First-principles data

1. trigonal CsMgAsCl6 (P312, #149): r2SCAN+rVV10 electric field gradient Vzz at Cl 11.6 ×10²¹ V/m², asymmetry parameter η of the Cl EFG tensor 0.62, magnitude of e²qQ/h at the Cl site 22.9 MHz, highest zero-field quadrupole resonance frequency of the Cl nuclei 12.1 MHz
2. BaCoO3 (C2): r2SCAN+U magnetization M 0.07 μB/atom
3. La2Co (C2/m): r2SCAN electric field gradient Vzz at Co -9.04 ×10²¹ V/m², asymmetry parameter η of the Co EFG tensor 0.09, magnitude of e²qQ/h at the Co site 91.8 MHz, highest zero-field quadrupole resonance frequency of the Co nuclei 19.7 MHz
4. chalcopyrite copper aluminium disulphide, uniaxial [001] strain of +3%: mBEEF volume per atom 18.6 Å3/atom; vs experiment: unstrained CuAlS2 (I-42d): volume 18.38 Å³/atom (diffraction)
5. LaYSn2Sb2O12 (P31m): r2SCAN0 computed lowest direct bandgap 4.754 eV
6. trigonal Te (10-10)/orthorhombic BaCu2S2 (001) interface: r2SCAN+rVV10 separation work 0.85 J m-2, shortest film–substrate distance 2.53 Å, interfacial dipole energy -0.24 eV
7. tetragonal Rb2TiIBr5 (I4mm, #107): r2SCAN+rVV10 rigidity modulus 8.4 GPa, Young's modulus 21.5 GPa, Poisson ratio (ν) 0.28, density ρ 4.18 g cm⁻³, inverse volume compressibility 16.4 GPa, universal anisotropy index A^U 0.89
8. cubic Rb2HgPtBr6 (Fm-3m, #225): r2SCAN+rVV10 negative of the ratio of the real to the imaginary part of the permittivity at 633 nm 0.97, αs (opaque sample) 56 %, visible transmittance T_vis at a film thickness of 10 nm 75 %, average imaginary part of the interband relative permittivity (800–2500 nm) 20
9. monoclinic BaSi7N10 (Pc, #7), vacant nitrogen site (Va_N), 2a site at (0.22, 0.16, 0.34): r2SCAN with HSE06 band edges (remark: further charges may be stable) 0–0 transition energy for hole capture starting from charge state 0 3.18 eV, lattice relaxation energy for hole capture by the 0 charge state 1.00 eV, mean phonon energy ħω for hole capture at q = 0 71 meV, lower bound to the Huang-Rhys S factor for hole capture at a centre in charge state 0 14.0, classical NMP hole-capture barrier (initial charge state 0) 1.19 eV, peak emission energy Eem for hole capture at charge 0 (if radiative) 2.18 eV
10. tetragonal CuFeTeO6 (P42nm, #102): r2SCAN+U m* of holes parallel to the (001) plane 1.9 m0, mh* (∥ c) 3.2 m0
11. CsCl-type LuHg (Pm-3m): LDA volume per atom 22.4 Å3/atom; vs experiment: volume 23.46 Å³/atom (diffraction)
12. monoclinic Si3PH9 (P21/c, #14): r2SCAN+rVV10 shifted to the HSE06 gap direct absorption onset at α = 1 μm⁻¹ 5.21 eV, computed E_onset − Eg 0.12 eV, direct absorption onset at α = 10 μm⁻¹ 5.33 eV, absorption coefficient at 589 nm from direct transitions 0.00 per μm, photovoltaic efficiency limit of a 0.5 μm film from direct optical transitions 0.0 %